Simulation summary

[MACE-MPA-0 (machine-learned potential)] RuCuTi2 [P4/mmm], at the lattice parameters of RuCuAl2: wavenumber of the lowest-lying optical phonon at the Brillouin zone centre (negative if imaginary) = 156.0 1/cm
[PBEsol, at 300 K with vibrations] Zr3C2 [C2/c]: mean atomic volume at room temperature from the PBEsol functional with lattice vibrations = 15.41 Å³ per atom
[a test of r2SCAN+U's magnetic order (no splitting calculated)] Ca2MnGaO5 [Ima2]: average altermagnetic spin splitting (HSE06) = 0.000 eV
[rigid-ion Morse (force field)] BaSr2Zr3O9 [P-3m1]: modulus of rigidity (Hill average) = 101.4 GPa, Young's modulus E in the Hill approximation = 256.4 GPa, C11 = 309.4 GPa, C12 = 103.7 GPa, C13 = 130.5 GPa, C33 = 280.8 GPa
[r²SCAN] MnSe [P4/nmm]: site magnetic moment (max.) = 4.11 μB, spontaneous magnetization = 0.00 T, E(lowest non-FM order) − E(FM) = -353 meV per magnetic atom
[PBE] GaBPSb [P3m1], (0001)-plane biaxial strain: +4.5%: computed band gap Eg = 0.24 eV
[r²SCAN] Rb2AgBiCl6 [Fm-3m]: cell volume per atom = 30.9 Å³ per atom
[r²SCAN] KPt3P4 [P6/mmm]: cell volume per atom = 23.1 Å³ per atom
[LDA (VWN)] B2 LaMg: N(E) within ~0.2 eV of EF = 1.078 states/eV per atom, average electron speed at the Fermi level = 3.349 10⁵ m/s
[PBE+D3(BJ)] AsPTe3 [C2/m], nanosheet, 3L (remark: doubtful): cleaving energy = 0.64 J m⁻²
[PBEsol+U] Rb4Fe3Cl12 [I4/mmm]: wavenumber of the strongest IR band = 70 1/cm, IR intensity of the strongest mode = 870 km/mol per formula unit, ΣI_IR/V (all modes) = 8.26 km/mol per Å³, fraction of the total IR intensity in the strongest line = 22 %, ω_max(Γ) without LO-TO splitting = 349 1/cm
[r²SCAN] TiMo [P21/m]: cell volume per atom = 15.9 Å³ per atom
[LDA] fcc Pt: cell volume per atom = 14.8 Å³ per atom; vs experimental value: volume 15.09 Å³/atom (diffraction)
[r²SCAN] C15 LuRh2: volumetric mass density = 12.41 g/cm^3, ΔE vs. competing phases = -55 meV atom⁻¹, cohesive energy = 5.86 eV/atom, DOS at EF = 0.51 per eV per atom
[r²SCAN] Cs2Cd2In [I4/mmm]: magnetic moment per atom = 0.00 μB/atom
[r²SCAN] AsPO4 [Cm]: magnetic moment per atom = 0.00 μB/atom
[PBEsol] ScAlN2 [R-3m]: a-axis lattice constant = 3.030 Å, unit-cell edge length c = 14.68 Å, volumetric mass density = 4.268 g/cm^3, average nearest-neighbor distance = 2.109 Å, shortest center-to-vertex distance in the N coordination polyhedron = 2.083 Å, maximum distance from N to its first-shell neighbors = 2.189 Å
[r2SCAN, from the Fermi surface] MgPdH [P213]: average plasma frequency = 2.81 eV
[time-dependent LDA] NbFeB [P-62m]: main peak position of the TDDFT energy-loss function = 23.9 eV
[PBEsol] RuIrCuAg [P4mm] (remark: doubtful): average electron speed at the Fermi level = 4.249 10⁵ m/s
[r2SCAN+U] NiCoF6 [P21/c]: volumetric mass density = 4.29 g/cm^3, ΔE vs. competing phases = 18 meV atom⁻¹
[r²SCAN] Ca2Y3Si3 [P63/mcm]: site magnetic moment (max.) = 0.08 μB, spontaneous magnetization = 0.05 T, Fermi-level spin polarization magnitude = 24 %, E(lowest non-FM order) − E(FM) = 33 meV per magnetic atom
[PBEsol] Nb4Al2CN [P-3m1]: volumetric mass density = 6.663 g/cm^3, average nearest-neighbor distance = 2.333 Å, a-axis lattice constant = 3.053 Å, unit-cell edge length c = 13.95 Å, mean Nb-site bond distance (CN = 3) = 2.165 Å
[PET-OMat-S+D3(BJ) (machine-learned potential)] 2H-SiC: cell volume per atom = 10.3 Å³ per atom; vs experimental value: volume 10.34 Å³/atom (diffraction)
[r²SCAN] Cu6Hg2Zn3S9 [I-4m2]: cell volume per atom = 18.7 Å³ per atom
[r2SCAN+rVV10] Th2RuPdBi2 [P-4m2]: computed band gap Eg = 0.24 eV
[optB86b-vdW] Ti2AgHg [P4/mmm]: computed band gap Eg = 0.00 eV
[HSE06] olivine-type Mg2SnSe4: magnetic moment per atom = 0.00 μB/atom
[PBEsol] Ca4TeS3 [Pm-3m]: longitudinal sound velocity vl (polycrystalline) = 5.612 km/s, aggregate shear-wave velocity VS = 3.330 km/s, Debye characteristic temperature from elastic data = 376.3 K
[PBEsol] rock salt RbI [Fm-3m], at 2 gigapascals (remark: without LO-TO splitting): ω_max(Γ) = 98 1/cm; vs experimental value: RbI (Fm-3m): highest zone-centre phonon 76 cm⁻¹ (film, far-infrared transmission)
[PBE] LaZnGe [P63/mmc]: cell volume per atom = 23.4 Å³ per atom
[PBEsol] rock salt SnSe: cell volume per atom = 26.2 Å³ per atom; vs experimental value: volume 27.27 Å³/atom (diffraction)